Simulation summary

At the r2SCAN level, the (001) face of NbPtGe in Pnma (top layer Nb, then Ge) shows a γ_surf of 1.9 J/m².
According to r2SCAN with HSE06 band edges, a native Al interstitial (Al(i)) in aluminium nitride in P4_2/mnm has a luminescence band width at room temperature for capture of a hole by the defect with charge +2 of 0.79 eV.
At the PBEsol+DMFT level, Ni5TiS2 in I4/mmm shows a largest paramagnetic-state d-shell local moment at long times of 0.095 μB, a maximum short-time (τ = 0) d-shell moment of 1.599 μB and a ratio of the quasiparticle effective mass to the band mass of 1.324.
According to r2SCAN + SOC, holes in Ge5Te4S in Imm2 (remark: The undoped crystal's own electrons and holes change the coefficient by 10 μV/K or more up to 10¹⁹ per cm³ at 600 K and up to 10¹⁹ at 900 K, and the second set's often at heavier doping and lower temperature too. Those values hang on the gap, and on giving electrons and holes the same relaxation time. r2SCAN usually makes a gap too narrow. HSE06 gives these bands a gap of 0.47 eV) has a Seebeck coefficient at 600 K and a carrier concentration of 1e+18 cm⁻³ of 212 μV/K, a Seebeck coefficient at 600 K and a carrier concentration of 1e+19 cm⁻³ of 279 μV/K, a Seebeck coefficient at 600 K and a carrier concentration of 1e+20 cm⁻³ of 164 μV/K and a Seebeck coefficient at 600 K and a carrier concentration of 1e+21 cm⁻³ of 71 μV/K.
According to HSE06, BaCo(PO4)2 in R-3 has a calculated VBM–CBM gap of 2.5 eV.
According to r2SCAN+rVV10 with HSE06 band edges, a NdZn(100) contact to MgS(100) (remark: this method failed a lab check: a barrier's change between two metals on one substrate; 4f levels left out) has an Ec − EF at the interface of 0.870 eV and an EF − Ev at the interface of 2.96 eV.
At the PET-MAD-S 1.6 (machine-learned potential) level, InGa2Sb3 in Cmc21 shows a minimum optical phonon frequency ω_min at the Γ point (imaginary modes negative) of 36.33 cm-1, a directionally averaged lattice thermal conductivity κL at room temperature of 12.25 W/m·K and an average lattice thermal conductivity of the isotopically pure crystal at room temperature of 12.35 W/m·K.
According to r2SCAN + SOC, electrons in Zn2TeSe in R3m has a peak τ-scaled power factor σS²/τ at room temperature of 1.4 ×10¹⁰ W/(m K² s), a peak τ-scaled power factor σS²/τ at 600 K of 3.9 ×10¹⁰ W/(m K² s) and a peak τ-scaled power factor σS²/τ at 900 K of 7.1 ×10¹⁰ W/(m K² s).
At the PET-MAD-S 1.6 (machine-learned potential) level, Zn2AsBr in I-42d shows a minimum optical phonon frequency ω_min at the Γ point (imaginary modes negative) of 35.37 cm-1.
At the PBEsol level, the (010) face of Ag3Cd2BiO6 in C2/m (film thickness 5.1 Å) shows an E_vac − E_CBM of 5.0 eV.
At the r2SCAN level, LaYbSn in I4/mmm shows an imaginary part of the interband dielectric function at 3 eV of 10 and an imaginary part of the interband dielectric function at 5 eV of 6.0.
At the HSE06 level, NdIr2 in Fd-3m shows a ΔEf of -0.8 eV/atom. In the lab, NdIr2 (Fd-3m) shows a formation enthalpy of -202.8 kJ/mol, or -0.7006 eV/atom (powder, direct synthesis calorimetry).
According to r2SCAN, the (11-1) face of KSi2P3 in C2/c (top layer 2 P, then Si and 2 P) has an E_vac − EF of 4.4 eV.
At the r2SCAN level, DyYFe4 in F-43m (remark: 4f moments left out) shows a magnetic moment of 1.3 Bohr magnetons per atom.
At the HSE06 + SOC level, holes in NbRhGe in Pnma shows a Seebeck coefficient at 600 K and a carrier concentration of 1e+18 cm⁻³ of 15 μV/K, a Seebeck coefficient at 600 K and a carrier concentration of 1e+19 cm⁻³ of 15 μV/K, a Seebeck coefficient at 600 K and a carrier concentration of 1e+20 cm⁻³ of 17 μV/K and a Seebeck coefficient at 600 K and a carrier concentration of 1e+21 cm⁻³ of 27 μV/K.
According to r2SCAN, In8As in I4/mmm has a reflectance at a wavelength of 450 nm of 81 %, a reflectance at a wavelength of 550 nm of 84 %, a reflectance at a wavelength of 633 nm of 83 % and a reflectance at a wavelength of 650 nm of 83 %.